Reported measurements

| formula | unit-cell volume [Å³], measured |
|---|---|
| Fe2(SeO3)3 (P63/m, Z = 2, single crystal, single-crystal X-ray diffraction) | 393.1 |
| YMo3B7 (Pnma, Z = 4, Guinier powder X-ray diffraction) | 439.4 |